Crystal, Symmetry, Case, Method, Remark, Result, lab value
tetragonal Ru3Si, P4/mmm, -, r2SCAN meta-GGA, -, single-crystal elastic constant C11 545 GPa; single-crystal elastic constant C12 144 GPa; single-crystal elastic constant C13 220 GPa; single-crystal elastic constant C33 480 GPa; single-crystal elastic constant C44 217 GPa; single-crystal elastic constant C66 173 GPa, -
cubic EuFe4P12, Im-3, -, r2SCAN+U, -, average spin moment per Eu atom including induced moments 6.68 μ_B; average spin moment per Fe atom including induced moments 0.36 μ_B, -
tetragonal RaCeMn2O5, P4/mmm, -, r2SCAN+U, -, mean Bader charge on radium atoms 1.59 e; mean Bader charge on cerium atoms 2.22 e; mean Bader charge on manganese atoms 1.54 e; mean Bader charge on oxygen atoms -1.38 e, -
monoclinic MnRuP, P21/c, -, r2SCAN meta-GGA, -, Mn 3d PDOS per atom integrated over occupied states 5.7; Mn 3d-band center vs. EF (occupied states) -2.66 eV; Ru 4d PDOS per atom integrated over occupied states 7.3; Ru 4d-band center vs. EF (occupied states) -2.78 eV; P 3p PDOS per atom integrated over occupied states 3.6; P 3p-band center vs. EF (occupied states) -5.57 eV, -
Pmc21 AlGaN2(010) [wurtzite (10-10)] on P2/c MgWO4(010), -, -, r2SCAN+rVV10 with HSE06 band edges, -, valence band offset Ev(AlGaN2) − Ev(MgWO4) 2.32 eV; conduction band offset Ec(AlGaN2) − Ec(MgWO4) 1.90 eV, -
Cd2Sb2O7, Fd-3m, -, GGA-PBEsol, -, lowest zone-center optical phonon frequency (negative if imaginary) 75.43 1/cm; optical anisotropy Δn (ne − no) 0.000, -
monoclinic calcium amide (Ca(NH2)2), P21/c, valence-band holes, HSE06 + spin-orbit coupling, -, maximum PF/τ at 300 K 27 ×10¹⁰ W/(m K² s); maximum PF/τ at 600 K 53 ×10¹⁰ W/(m K² s); maximum PF/τ at 900 K 61 ×10¹⁰ W/(m K² s), -
cubic ZrFeNi4, F-43m, -, r2SCAN meta-GGA, -, volume 12.5 Å3/atom, -
monoclinic bismuth sulfide (Bi2S3), C2/m, electron carriers, HSE06 + spin-orbit coupling, -, maximum PF/τ at 300 K 2.6 ×10¹⁰ W/(m K² s); maximum PF/τ at 600 K 7.4 ×10¹⁰ W/(m K² s); maximum PF/τ at 900 K 13 ×10¹⁰ W/(m K² s), -
Ir in contact with ZnTe (001), -, -, r2SCAN with HSE06 band edges, this method failed a lab check: a barrier's change between two contacts on one III–V crystal; this method failed a lab check: a barrier's change between two nitrides or other such compounds on Si or Ge, n-type SBH 1.52 eV; p-type SBH 0.438 eV, -
GePN3, P21, at 600 K, r2SCAN meta-GGA, -, phonon frequency below which 50% of the heat is carried 79 1/cm; phonon frequency below which 90% of the heat is carried 164 1/cm, -
rhombohedral CdPdF6, R-3, interstitial Cd, r2SCAN with HSE06 band edges, further charges may be stable, 300 K emission peak width (FWHM) for capture of a VBM hole by the +1 charge state 0.63 eV, -
MgCd3S4, P-43m, N on S's site, r2SCAN+rVV10 with HSE06 band edges, -, number of singly occupied orbitals in the +2 charge state 1; number of singly occupied orbitals in the 0 charge state 1; number of singly occupied orbitals in the -1 charge state 0.00, -
LiO, P42/mnm, at 3 GPa, DFT-LDA, -, volume 8.7 Å3/atom, LiO (P63/mmc) at ambient pressure: volume = 8.37 Å³/atom (diffraction)
Co3Pt3Ni2, Fmmm, -, PBEsol+DMFT, -, largest lasting magnetic moment of any d shell in the paramagnetic regime 1.789 μ_B; highest instantaneous on-site magnetic moment of the d electrons 1.978 μ_B, -
LaSn2Ge, P4/mmm, -, r2SCAN meta-GGA, -, shear modulus μ 31.8 GPa; Young modulus 81.7 GPa; Poisson coefficient 0.28; mass density 7.24 g/cm³; B 63.0 GPa; A^U 0.38, -